DFT results

Y2TlAg (Fm-3m) / PET-OMAD-S (machine-learned potential) / mean linear thermal expansion coefficient at 300 K 16.35 10⁻⁶/K / mean Grüneisen parameter at 300 K 1.903 / heat capacity at constant pressure at 300 K 100.68 J/(mol K) / entropy at 298.15 K 194.20 J/(mol K)
InN (F-43m) / PBEsol / mean linear thermal expansion coefficient at 300 K 3.860 10⁻⁶/K / mean Grüneisen parameter at 300 K 0.745 / heat capacity at constant pressure at 300 K 39.32 J/(mol K) / entropy at 298.15 K 45.84 J/(mol K) [expt.: InN (hexagonal, P63mc): standard entropy = 43.5 J/(mol K) (298 K); InN (wurtzite, P63mc): linear thermal expansion coefficient = 3.8 10⁻⁶/K (298 K), heat capacity = 41.87 J/(mol K) (300 K)]
pyrite FeS2 / PBEsol / lowest optical phonon at the zone centre (negative if imaginary) 222.2 cm⁻¹ / mean linear thermal expansion coefficient at 300 K 7.213 10⁻⁶/K / mean Grüneisen parameter at 300 K 1.498 / heat capacity at constant pressure at 300 K 60.78 J/(mol K) / entropy at 298.15 K 49.77 J/(mol K) [expt.: linear thermal expansion coefficient = 9.25 10⁻⁶/K (pyrite), Grüneisen parameter = 1.47 (pyrite), heat capacity = 61.2 J/(mol K) (pyrite, 301 K), standard entropy = 53 J/(mol K) (β, cubic)]
BaZn (Pm-3m) / PBEsol / mean Grüneisen parameter at 300 K 1.105 / heat capacity at constant pressure at 300 K 51.40 J/(mol K) / entropy at 298.15 K 106.34 J/(mol K)
fcc Pt / PBEsol / mean linear thermal expansion coefficient at 300 K 8.148 10⁻⁶/K / mean Grüneisen parameter at 300 K 2.553 / heat capacity at constant pressure at 300 K 25.75 J/(mol K) / entropy at 298.15 K 40.44 J/(mol K) [expt.: linear thermal expansion coefficient = 9.1 10⁻⁶/K (298 to 373 K), Grüneisen parameter = 2.54 (derived from expansion, compressibility and heat capacity), heat capacity = 25.9 J/(mol K) (historical 1819 measurement), standard entropy = 41.6 J/(mol K) (298.15 K, evaluated compilation)]
ordered Zr0.5Ti0.5C (P4/mmm) / PET-OMAD-S (machine-learned potential) / mean linear thermal expansion coefficient at 300 K 8.097 10⁻⁶/K / mean Grüneisen parameter at 300 K 2.016 / heat capacity at constant pressure at 300 K 37.60 J/(mol K) / entropy at 298.15 K 31.60 J/(mol K)
Sr2Pt2Al (Immm) / a learned potential, harmonic, on a structure that the potential relaxed and DFT didn't / ratio of the lowest phonon gap's upper edge to its lower (1 if there is no gap) by a learned potential 1.12 / zero-point energy by a learned potential 24.5 meV per atom / vibrational entropy at 298 K by a learned potential 200.5 J/(mol K)
InBAs2 (I-42d) / PBEsol, harmonic / ratio of the lowest phonon gap's upper edge to its lower by PBEsol (1 if there is no gap) 2.03 / zero-point energy by PBEsol 48.3 meV per atom / vibrational entropy at 298 K by PBEsol 111.6 J/(mol K) / harmonic heat capacity at 298 K by PBEsol 84.8 J/(mol K)
filled skutterudite YFe4P12 / r2SCAN, harmonic / ratio of the lowest phonon gap's upper edge to its lower (1 if there is no gap) by r2SCAN 1 / zero-point energy by r2SCAN 56.5 meV per atom / vibrational entropy at 298 K by r2SCAN 330 J/(mol K)
RbAg2F7 (C2/c) / PBEsol, harmonic / ratio of the lowest phonon gap's upper edge to its lower (1 if there is no gap) by PBEsol 1.09 / zero-point energy by PBEsol 43.3 meV per atom / vibrational entropy at 298 K by PBEsol 335 J/(mol K) / harmonic heat capacity at 298 K by PBEsol 216 J/(mol K)
ordered Sr0.75Ca0.25F2 (Pm-3m) / PET-OMAD-S (machine-learned potential) / mean linear thermal expansion coefficient at 300 K 19.47 10⁻⁶/K / mean Grüneisen parameter at 300 K 1.760 / heat capacity at constant pressure at 300 K 69.75 J/(mol K) / entropy at 298.15 K 79.92 J/(mol K)
YBO3 (C2/c) / a learned potential, harmonic, at constant volume, on a structure that the potential relaxed and DFT didn't / harmonic heat capacity at 298 K by a learned potential 76.5 J/(mol K)
Zn4SeO3 (P-43m) / PET-OMAD-S (machine-learned potential) / mean linear thermal expansion coefficient at 300 K 4.494 10⁻⁶/K / mean Grüneisen parameter at 300 K 0.599 / heat capacity at constant pressure at 300 K 172.80 J/(mol K) / entropy at 298.15 K 216.40 J/(mol K)
dolomite-type SrSn(BO3)2 / PET-OMAD, quasi-harmonic to first order, at constant pressure (on a structure that the potential relaxed and DFT didn't) / heat capacity at constant pressure at 300 K by a learned potential 164 J/(mol K)
orthorhombic InVO4 / PBEsol, harmonic, at constant volume / harmonic heat capacity at 298 K by PBEsol 111.0 J/(mol K)
3C-Ag / PET-OMAD-S (machine-learned potential) / mean linear thermal expansion coefficient at 300 K 16.89 10⁻⁶/K / mean Grüneisen parameter at 300 K 2.350 / heat capacity at constant pressure at 300 K 25.11 J/(mol K) / entropy at 298.15 K 40.65 J/(mol K) [expt.: linear thermal expansion coefficient = 19.1 10⁻⁶/K (fcc, 273 to 373 K), Grüneisen parameter = 2.4 (close-packed), heat capacity = 25.3 J/(mol K) (fcc, 298 K), standard entropy = 42.6 J/(mol K) (298.15 K, evaluated compilation)]
LiTiMnH6 (F-43m) / PBEsol, harmonic / ratio of the lowest phonon gap's upper edge to its lower (1 if there is no gap) by PBEsol 1.11 / zero-point energy by PBEsol 153.9 meV per atom / vibrational entropy at 298 K by PBEsol 76.5 J/(mol K) / harmonic heat capacity at 298 K by PBEsol 103.5 J/(mol K)
tetragonal SrCuO2 / PBEsol, harmonic / vibrational entropy at 298 K by PBEsol 98.4 J/(mol K) / lowest phonon among the waves that double the cell (negative if imaginary) by PBEsol 91 cm⁻¹ / highest phonon at Γ without the LO shift by PBEsol 518 cm⁻¹ / mean phonon frequency by PBEsol 254 cm⁻¹ / zero-point energy by PBEsol 47.3 meV per atom / ratio of the lowest phonon gap's upper edge to its lower (1 if there is no gap) by PBEsol 1 [expt.: SrCuO2 (Cmcm): highest zone-centre phonon = 580 cm⁻¹ (single crystal, polarized far-infrared reflectivity fit)]
Cu (Fm-3m) / PBEsol / mean linear thermal expansion coefficient at 300 K 14.19 10⁻⁶/K / mean Grüneisen parameter at 300 K 2.037 / heat capacity at constant pressure at 300 K 24.24 J/(mol K) / entropy at 298.15 K 31.24 J/(mol K) [expt.: linear thermal expansion coefficient = 16.5 10⁻⁶/K (298 K, CRC Handbook value), Grüneisen parameter = 2.04 (at normal volume (V/V0 = 1)), heat capacity = 24.5 J/(mol K) (fcc, 293 K), standard entropy = 33.3 J/(mol K) (fcc, 298 K)]
Ta5Ni2Ge3 (P21/m) / PET-MAD, harmonic (on a structure that the potential relaxed and DFT didn't) / ratio of the lowest phonon gap's upper edge to its lower (1 if there is no gap) by a learned potential 1.06 / zero-point energy by a learned potential 31.1 meV per atom / vibrational entropy at 298 K by a learned potential 334 J/(mol K) / harmonic heat capacity at 298 K by a learned potential 234 J/(mol K)
L12 Cu3Au / PBEsol with the coupling to phonons / Sommerfeld coefficient γ 3.00 mJ/(mol K²) [expt.: Sommerfeld coefficient = 2.6 mJ/(mol K²) (ordered L1_2)]
(H3O)Cl·H2O (Pm) / PET-MAD, harmonic (on a structure that the potential relaxed and DFT didn't) / ratio of the lowest phonon gap's upper edge to its lower (1 if there is no gap) by a learned potential 1.66 / zero-point energy by a learned potential 204.4 meV per atom / vibrational entropy at 298 K by a learned potential 119.2 J/(mol K) / harmonic heat capacity at 298 K by a learned potential 94.4 J/(mol K)
B2O3-I / r2SCAN, quasi-harmonic to first order, at constant pressure, with the electrons' part, if any / heat capacity at constant pressure at 300 K by r2SCAN 62.5 J/(mol K) [expt.: heat capacity = 62.93 J/(mol K) (α (hexagonal), single crystal)]
MgGa2 (P63/mmc), at: M / PBEsol, harmonic, at constant volume / harmonic heat capacity at 298 K by PBEsol 71.4 J/(mol K)